DFT results

r2SCAN+U run on CaEuFeNbO6 (F-43m) finished: number of electrons in occupied 4d states per Nb atom = 2.6, Nb 4d-band center vs. E_F (occupied states) = -6.30 eV, number of electrons in occupied 2p states per O atom = 5.0, O 2p-band center vs. E_F (occupied states) = -4.76 eV
r2SCAN+rVV10 run on Sr₆N₂Te₃ (I4/mmm), at a temperature of 600 K finished: 100 × F_cubic/F_harmonic at classical thermal displacements = 26, percentage contribution of four-phonon processes to the scattering of heat-carrying phonons = 18, wave-like tunneling share of κ_L in percent = 17
r2SCAN+D3(BJ) run on sulphur (I4/mmm), under an applied pressure of 3 GPa (remark: without LO-TO splitting) finished: maximum zone-center phonon frequency (no LO-TO splitting) = 759 cm^-1; vs observed: S (orthorhombic (rhombic), Fddd) at ambient pressure: highest zone-centre phonon 473 cm⁻¹ (polycrystal, 300 K, Raman-active Ag internal mode, Raman scattering)
r2SCAN meta-GGA run on Zn₈Sr₃ (Immm) finished: real part of the relative permittivity at 633 nm = -15, imaginary permittivity ε″ at 633 nm = 9.7
r2SCAN meta-GGA run on RbMnRu2O8 (P-1) finished: formation energy = -1.27 eV atom⁻¹
AM05 run on sudburyite (PdSb) (P63/mmc) finished: volume = 20.5 Å³/atom; vs observed: volume 20.10 Å³/atom (diffraction)
r2SCAN meta-GGA run on CuPtYSi₂ (I4̄m2) finished: reflectivity (450 nm) = 42 %, reflectivity (550 nm) = 44 %, reflectivity (633 nm) = 48 %, reflectivity (650 nm) = 49 %
rev-vdW-DF2 run on Ti2CdC (P63/mmc) finished: electronic DOS in a window of about ±0.2 eV centered on the Fermi energy = 0.641 states/eV per atom
HSE06 hybrid DFT run on 4H-silicon carbide, defect pair of gallium replacing silicon and a silicon-on-carbon antisite (remark: Ga_Si–Si_C(+1) can rearrange into a lower defect; Ga_Si–Si_C can rearrange into a lower defect) finished: pairing energy for (Ga_Si–Si_C)• from Ga_Si× + Si_C• (energy released on pairing) = 1.30 eV
r2SCAN+rVV10 run on Cd3BeSe4 (P-43m) finished: mean on-site interatomic force constant (IFC) for Cd = 94 N/m, mean on-site interatomic force constant (IFC) for Be = 92 N/m, mean on-site interatomic force constant (IFC) for Se = 127 N/m
r2SCAN meta-GGA run on BiYO₄ (C2/c), at a temperature of 600 K finished: a-axis κ_ph within one 100 nm crystallite = 2.2 W/(m·K), b-axis lattice thermal conductivity of a single 100 nm grain = 1.6 W/(m·K), lattice contribution to the thermal conductivity along c within one grain of size 100 nm = 2.2 W/(m·K)
HSE06 + SOC run on Si₀.₄₆₈₇₅Ge₀.₅₃₁₂₅/Si₀.₂₈₁₂₅Ge₀.₇₁₈₇₅ heterojunction, coherently strained to (001)-oriented Ge finished: ΔE_c (Si₀.₂₈₁₂₅Ge₀.₇₁₈₇₅ relative to Si₀.₄₆₈₇₅Ge₀.₅₃₁₂₅) = 0.194 eV, ΔE_v (Si₀.₄₆₈₇₅Ge₀.₅₃₁₂₅ relative to Si₀.₂₈₁₂₅Ge₀.₇₁₈₇₅) = -0.101 eV, calculated band gap of Si₀.₄₆₈₇₅Ge₀.₅₃₁₂₅ = 0.681 eV, calculated band gap of Si₀.₂₈₁₂₅Ge₀.₇₁₈₇₅ = 0.774 eV
HSE06 hybrid DFT run on FeClF (P42/mmc) finished: magnitude of the largest Fe magnetic moment within atomic spheres = 3.35 μ_B
r2SCAN+rVV10 run on Nb (110)/bcc W (111), fit 4 finished: work of separation = 4.72 J/m^2, minimum distance across the interface d_min = 2.52 Å, Φ(Nb) − Φ(W) = 0.465 eV
DD-RSH-CAM run on matlockite-type neodymium oxychloride, native neodymium interstitial (remark: 4f levels left out) finished: E(0/-1) - E_VBM = 5.59 eV, E_CBM - E(0/-1) = 1.65 eV, E(-1/-2) - E_VBM = 6.54 eV, E_CBM - E(-1/-2) = 0.70 eV, E(-2/-3) - E_VBM = 6.90 eV, E_CBM - E(-2/-3) = 0.34 eV
r2SCAN meta-GGA run on BiCd2O2(AsO4) (Cmc21) finished: strongest IR peak position = 760 cm^-1, infrared intensity I_IR of the strongest IR-active phonon = 666 km/mol, total infrared intensity = 5926 km/mol, frequency of the highest polar LO mode = 830 cm^-1
r2SCAN, harmonic run on ScZnCuTe₃ (C2/m), element: Cu finished: r2SCAN-calculated lowest optical vibrational frequency at Γ (minus sign for imaginary modes) = 40 cm^-1, r2SCAN frequency of the highest-lying Γ phonon before the LO-TO correction = 247 cm^-1, lowest r2SCAN phonon frequency at zone-boundary points q = G/2 (negative if imaginary) = 19 cm^-1, phonon ω_min (r2SCAN, negative if imaginary, else 0) = 0 cm^-1, ω_max (r2SCAN) = 259 cm^-1, phonon DOS centroid (r2SCAN) = 126 cm^-1
r2SCAN+rVV10 run on TiBa₂S₄ (P2₁/c) finished: main component V_zz of the EFG tensor at Ti = -1.41 ×10²¹ V/m², η of the EFG at Ti = 0.66, size of the Ti NMR quadrupolar coupling C_Q = 8.42 MHz, highest zero-field quadrupole resonance frequency of the Ti nuclei = 1.72 MHz
r2SCAN meta-GGA run on magnesium silicon phosphide (Pna2₁) finished: calculated band gap E_g = 2.12 eV; vs observed: MgSiP2 (chalcopyrite, I-42d): band gap 2.03 eV (298 K, pseudodirect, E perpendicular to c, photoconductivity)
r2SCAN meta-GGA run on ZnMgO₂ (R3̄m) finished: Mg c-axis RMS displacement at 298 K = 0.068 Å, rms displacement of Mg perpendicular to c at 298 K = 0.066 Å, Zn c-axis RMS displacement at 298 K = 0.070 Å, rms displacement of Zn perpendicular to c at 298 K = 0.073 Å, O c-axis RMS displacement at 298 K = 0.069 Å, rms displacement of O perpendicular to c at 298 K = 0.069 Å
WC run on SnPt₂Ca₅ (I4/mcm) (remark: doubtful: it includes the strain energy of another functional's geometry) finished: formation energy = -0.82 eV atom⁻¹
r2SCAN meta-GGA run on TiSc₂CaO₆ (R3), at a temperature of 600 K finished: phonon frequency at which cumulative κ_lat reaches 50% of the total = 78 cm^-1, phonon frequency at which cumulative κ_lat reaches 90% of the total = 204 cm^-1
r2SCAN+U and HSE06 run on potassium tetrafluorocobaltate(II) (C2/m) finished: ion-clamped dielectric constant = 2.07, ionic dielectric constant = 4.64, refractive index (RI) = 1.44, birefringence = 0.010, sub-bandgap reflectance = 0.033, electronic contribution to the polarizability = 6.78 Å³ per formula unit
r2SCAN+D3(BJ) run on ZrSnSe4 (C2/m), sheet, 2 layers finished: energy of cleavage = 0.32 J/m^2
r2SCAN meta-GGA run on SnAu₂La₂ (Immm) finished: unscreened free-electron (Drude) plasma energy = 3.85 eV, minimum principal-axis bare plasma energy ħω_p,min = 3.38 eV, lowest plasmon excitation energy = 12.26 eV, negative of the ratio of the real to the imaginary part of the permittivity at 633 nm = 0.34, solar energy absorption of an opaque layer = 42 %, light transmittance τ_v of a 10 nm layer = 32 %
HSE06 hybrid DFT run on strontium germanate (P1̄), hole carriers (remark: The holes are so heavy that they may hop rather than move in bands, which the calculation assumes) finished: Seebeck coefficient at 300 K and a carrier concentration of 1e+18 cm⁻³ = 728 uV/K, Seebeck coefficient at 300 K and a carrier concentration of 1e+19 cm⁻³ = 529 uV/K, Seebeck coefficient at 300 K and a carrier concentration of 1e+20 cm⁻³ = 330 uV/K, Seebeck coefficient at 300 K and a carrier concentration of 1e+21 cm⁻³ = 127 uV/K
r2SCAN meta-GGA run on Pb₃RuLa₅ (P6₃/mcm) finished: La 5d partial density of states at the Fermi level per eV per La atom = 0.68, La 4f partial density of states at the Fermi level per eV per La atom = 0.10, Ru 4d partial density of states at the Fermi level per eV per Ru atom = 0.66, Pb 6s partial density of states at the Fermi level per eV per Pb atom = 0.009, Pb 6p partial density of states at the Fermi level per eV per Pb atom = 0.71
r2SCAN meta-GGA run on Ga₂Fe₃Mn₃ (P4̄m2) finished: average vacancy-set energy = 1.28 eV
r2SCAN+rVV10 run on H₆O₂UF₆ (C2/m) finished: main component V_zz of the EFG tensor at O = -13.3 ×10²¹ V/m², η of the EFG at O = 0.01, size of the O NMR quadrupolar coupling C_Q = 8.22 MHz, highest zero-field quadrupole resonance frequency of the O nuclei = 2.46 MHz
DFT (PBEsol) run on ZnO2 (Pa-3), Se substituting for O, 1 in 32 finished: calculated largest gap near E_F = 1.866 eV, calculated HOMO-LUMO gap = 1.866 eV; vs observed: ZnO2 (Pa-3): band gap 4.6 eV (nanostructure, optical absorption)
DD-PBE0 run on 1T-HfSe2 (P-3m1), +1.6% uniaxial strain along [1-100] finished: calculated band gap E_g = 1.03 eV; vs observed: unstrained HfSe2 (P-3m1): band gap 1.1 eV
r2SCAN+rVV10 run on Bi₄ZnMgSr₂ (I4̄m2) finished: small-sphere absorption in water over the 400–700 nm range = 9.1 μm²/μm³, small-sphere absorption in water over the 700–1350 nm range = 12 μm²/μm³